Na4NpO5 (I4/m): theory against experiment

Lattice constant c
- calculated, DFT (PBEsol): 4.584 Å
- expt.: 4.615 Å (300 K, powder X-ray diffraction)
- expt.: 4.616 Å (298 K, diffraction)
- expt.: 4.597 Å (β)

Lattice constant a
- calculated, DFT (PBEsol): 7.532 Å
- expt.: 7.515 Å (β)
- expt.: 7.533 Å (300 K, powder X-ray diffraction)
- expt.: 7.535 Å (298 K, diffraction)

Volume
- calculated, MACE-MPA-0 (machine-learned potential): 13.84 Å³/atom
- calculated, SevenNet-0 (machine-learned potential): 13.7 Å³/atom
- calculated, HISS: 12.92 Å³/atom
- calculated, r2SCAN+rVV10: 12.6 Å³/atom
- calculated, DFT (PBE): 13.6 Å³/atom
- calculated, r2SCAN meta-GGA: 12.86 Å³/atom
- calculated, r2SCAN+U: 12.87 Å³/atom
- calculated, DFT (PBEsol): 13 Å³/atom
- expt.: 13.10 Å³/atom (298 K, diffraction)